DFT results

When half-Heusler MgCuSn is calculated with DFT (r2SCAN), the room-temperature resistivity is 5.8 micro-ohm cm.
We ran PBEsol + spin-orbit coupling on rock-salt HfC [Fm-3m] and found that its room-temperature resistivity is 15.0 micro-ohm cm. When HfC (Fm-3m) is measured, the resistivity is 45 μΩ cm (rock salt).
We ran DFT (r2SCAN) on NiAs-type platinum monobismuthide and found that its room-temperature resistivity is 12.0 micro-ohm cm.
When Ir3Ge7-type molybdenum antimonide is calculated with PBEsol + spin-orbit coupling, the room-temperature resistivity is 250.0 micro-ohm cm. Experiment gives it a resistivity of 160 μΩ cm (cubic Ir3Ge7-type, 295 K, electrical transport).
We ran DFT (r2SCAN) on PtAuAl₄ [P4/mmm, tetragonal] and found that its room-temperature resistivity is 6.9 micro-ohm cm.
We ran DFT (r2SCAN) on Ge₂W [I4/mmm, tetragonal] and found that its room-temperature resistivity is 27.7 micro-ohm cm.
We ran DFT (r2SCAN) on Pd₄Au₃In [I4/mmm, tetragonal] and found that its room-temperature resistivity is 4.9 micro-ohm cm.
When YPdAs [P-6m2, hexagonal] is calculated with DFT (PBEsol), the room-temperature resistivity is 38.7 micro-ohm cm.
When SrMgCu₂ [R-3m, rhombohedral] is calculated with DFT (r2SCAN), the room-temperature resistivity is 11.5 micro-ohm cm.
We ran DFT (r2SCAN) on SmPdIn [P-62m] and found that its room-temperature resistivity is 69.0 micro-ohm cm.
When Sc₃Se₂S₂ [C2/m, monoclinic] is calculated with DFT (r2SCAN), the room-temperature resistivity is 33.0 micro-ohm cm.
When MgZr₃N [Pmmm, orthorhombic] is calculated with DFT (PBEsol), the room-temperature resistivity is 31.6 micro-ohm cm.
When CaPt₃P [P4mm, tetragonal] is calculated with DFT (PBEsol), the room-temperature resistivity is 23.9 micro-ohm cm.
When Hf₂AlN MAX phase [P6₃/mmc, hexagonal] is calculated with DFT (PBEsol), the room-temperature resistivity is 18.0 micro-ohm cm.
We ran DFT (r2SCAN) on Co₇NiSi₁₆ [Fm-3m, cubic] and found that its room-temperature resistivity is 9.3 micro-ohm cm.
When TiAg [P-3m1, trigonal] ((2,2) superlattice) is calculated with DFT (PBEsol), the room-temperature resistivity is 81.6 micro-ohm cm.